DFT results

C₂H₇MnO₈P [P2₁/c] by hybrid DFT (HSE06) -> calculated least direct gap 5.47 eV
BeSi₄O₉ [Aem2] by DFT (r2SCAN) -> density 2.52 g/cm³, energy above competing phases 44 meV/atom, cohesive energy 6.41 eV/atom
rhodium(001) in contact with antifluorite-structured lithium oxide (111) by r²SCAN+rVV10 -> spacing 1.97 Å
GaPtLaN [P4/nmm] by DFT (r2SCAN) -> states at Fermi level with spin-orbit coupling 0.29 per eV per atom
half-Heusler BiNiY by DFT (PBEsol) -> formation energy -0.73 eV per atom
Cd4S3Te [Cm], -1% uniaxial strain along [100] by r²SCAN+rVV10 -> volume 27.1 Å³ per atom
CaFe2O4-type Ti₂NaO₄ by r²SCAN+U -> bulk modulus 157 GPa
Al₂CuIr₂FeZr₂ [P-4m2] by DFT (r2SCAN) -> states at Fermi level with spin-orbit coupling 0.52 per eV per atom, cohesive energy with spin-orbit coupling 5.64 eV/atom
Mn₃MoV₂B₄ [Amm2] by DFT (r2SCAN) -> electrons per atom (filled shells, V 3d) 3.9, band centre from the Fermi level (filled shells, V 3d) -2.49 eV, electrons per atom (filled shells, Mo 4d) 5.3, band centre from the Fermi level (filled shells, Mo 4d) -3.39 eV, electrons per atom (filled shells, Mn 3d) 5.7, band centre from the Fermi level (filled shells, Mn 3d) -2.45 eV
MgMoS4 [P2/c] by r²SCAN+rVV10 (remark: doubtful: it includes the strain energy of another functional's geometry) -> formation energy -0.79 eV per atom
Ga₂Hg₂S₃Se [R3m] by HSE06+D3(BJ) -> calculated smallest direct gap 0.553 eV, hole mass (harmonic mean over directions) 0.593 m_e
MoP₂ [Cmc2₁], hole carriers by r²SCAN + spin-orbit coupling (remark: The undoped crystal's own electrons and holes change the coefficient by 10 μV/K or more up to 10²¹ per cm³ at 300 K, up to 10²¹ at 600 K and up to 10²¹ at 900 K, and the second set's often at heavier doping and lower temperature too. Those values, of which some even have their sign reversed, hang on the overlap, and on giving electrons and holes the same relaxation time. r2SCAN can close a real gap. HSE06 gives these bands no gap) -> Seebeck coefficient at 600 K (doping 1e+18 per cm³) 0 μV/K, Seebeck coefficient at 600 K (doping 1e+19 per cm³) 0 μV/K, Seebeck coefficient at 600 K (doping 1e+20 per cm³) 0 μV/K, Seebeck coefficient at 600 K (doping 1e+21 per cm³) 1 μV/K
La₃SbP₂ [Immm] by r²SCAN+rVV10 -> resistivity times mean free path along worst axis 328 ×10⁻¹⁶ Ω m²
RhRuMgCe [Pmmm], ruthenium-99 Mössbauer spectra by DFT (r2SCAN) -> isomer shift against Ru metal (Ru) -0.34 mm/s, quadrupole coupling (Ru) -0.89 mm/s, field gradient Vzz (Ru) -11.5 ×10²¹ V/m², field gradient's asymmetry (Ru) 0.47
PuNa₅S₅ [C2/m] by r²SCAN shifted to the HSE06 gap -> calculated onset above band gap 0.14 eV, onset of direct absorption at 10 per μm 1.65 eV, direct absorption at 589 nm 7.0 per μm, efficiency of an ideal solar cell 0.5 μm thick by direct absorption 29.4 %
corundum-type Mg4Ta2O9 [P-3c1], interstitial Ta by hybrid DFT (HSE06) -> transition level above valence band (+4/+3) 3.70 eV, transition level below conduction band (+4/+3) 2.34 eV, transition level above valence band (+3/+2) 4.08 eV, transition level below conduction band (+3/+2) 1.96 eV
MnP-type IrSi [Pnma], +3% [010] uniaxial strain by PET-MAD-S 1.6 (machine-learned potential) -> volume 14.6 Å³ per atom [lab value: unstrained IrSi (Pnma): volume 13.99 Å³/atom (diffraction)]
non-crystalline SiAlOxNy (Si:Al = 79:21, O:N = 67:33) by hybrid DFT (HSE06) (remark: a learned potential made the glass) -> calculated gap with tail states 4.812 eV
MgNi₈ [I4/mmm] by MACE-MPA-0 (machine-learned potential) -> shear modulus (Hill average) 74.40 GPa, Young's modulus (Hill average) 193.3 GPa, elastic constant C11 279.7 GPa, elastic constant C12 66.34 GPa, elastic constant C13 130.9 GPa, elastic constant C33 227.3 GPa
Ga₃RhLa₂ [Cm] by DFT (r2SCAN) -> field gradient Vzz (Rh) -4.44 ×10²¹ V/m², field gradient's asymmetry (Rh) 0.20
monoclinic HfO2 [P21/c], Ba on Hf's site next to In on Hf's site by PBE0 -> binding energy (positive if they attract) (Ba_Hf(-2) + In_Hf(-1) → Ba_Hf–In_Hf(-3)) -0.11 eV
V₈ZnMg₃O₁₆ [C2] by r²SCAN+U -> mean electron effective mass 13.00 electron masses
crystalline W3Mo on amorphous HfO2 with 7 O/nm² between them by DFT (r2SCAN) (remark: a learned potential made the glass) -> work function of the parted electrode 5.618 eV, unrelaxed work of separation 2.887 J/m²
SrCaMnTiO6 [Pma2] by hybrid DFT (HSE06) -> sizes of the largest moments within atomic spheres (Mn) 2.56 μB
SrBaSe₂O₆ [R-3], +1.5% [1-100] uniaxial strain by DFT (r2SCAN) -> energy relative to the unstrained cell 0.747 meV/atom, uniaxial stress, positive in tension 0.908 GPa
Sr2AlNbO6 [Fm-3m], Pb substituting for Al, 1 in 4 by MS-B86bl (remark: doubtful) -> net spin moment of the cell 0.406 μB, largest spin moment on one atom 0.126 μB
InAg₆La₂ [P-3m1] by DFT (r2SCAN) -> unscreened plasma energy of free electrons 3.84 eV, least unscreened plasma energy over polarisations 3.66 eV, lowest plasmon 9.66 eV, plasmonic quality −ε1/ε2 at 633 nm 0.83, sunlight absorbed by an opaque piece 34 %, daylight through a 10 nm film 35 %
AuAg₃Nb [Cm] by PET-OMat-S (machine-learned potential) -> bulk modulus 120 GPa
schafarzikite-type MnSb₂O₄ by r²SCAN + spin-orbit coupling -> magnetic anisotropy constant -0.25 MJ/m³, magnetic anisotropy energy -0.18 meV per magnetic atom
bixbyite In₂O₃ [Ia-3], vacancy–Mg complex (V_In–Mg_In) by DFT (r2SCAN) (remark: the host may rearrange around Mg_In–v_In(+1)) -> transition level above valence band (+1/0) 0.24 eV
Zr₃YF₁₅ [C2/c] by DFT (r2SCAN) -> hole mass (along b) 13 m_e, hole mass (at 5° from a) 16 m_e
Si₂ON₂ [Cmc2₁], Ga atom occupying a Si lattice site (Ga_Si) by r²SCAN with HSE06 band edges (remark: further charges may be stable) -> transition level above valence band (0/-1) 1.42 eV, transition level below conduction band (0/-1) 5.18 eV